Compound  Space group  System  Theory  Volume [Å³ per atom]  experimental value
Hg3Zn2Se5  R3m, rhombohedral  -  DFT-PBEsol  26  -
CaZn2AlSi  I-4m2, tetragonal  -  DFT-r2SCAN  18  -
K2UBr5  Pnma, orthorhombic  -  r2SCAN+U  33  -
PbO2 (lead dioxide)  I4/m, tetragonal  -4.5% strain applied along the [110] axis  DFT-PBEsol  17  unstrained PbO2 (P42/mnm): volume 13.88 Å³/atom (diffraction)
C3ClN  P21/m, monoclinic  at a pressure of 1.5 GPa  r2SCAN+D3(BJ)  15  -
AgC4As3  Ima2  -  rev-vdW-DF2  18  -
Lu6TeO12  R-3  -  DFT-r2SCAN  13  -
LaNiAl  C2/m, monoclinic  -  r2SCAN+rVV10  21  -
Rh2SiSe5  Pbam, orthorhombic  -  r2SCAN+rVV10  21  -
Mg3AsCl3  Pm-3m  -  DFT-r2SCAN  21  -
PbHg2S2Se  Cmc21, orthorhombic  -  SOGGA11  33  -
Sr4IrGa  C2/c, monoclinic  -  DFT-r2SCAN  34  -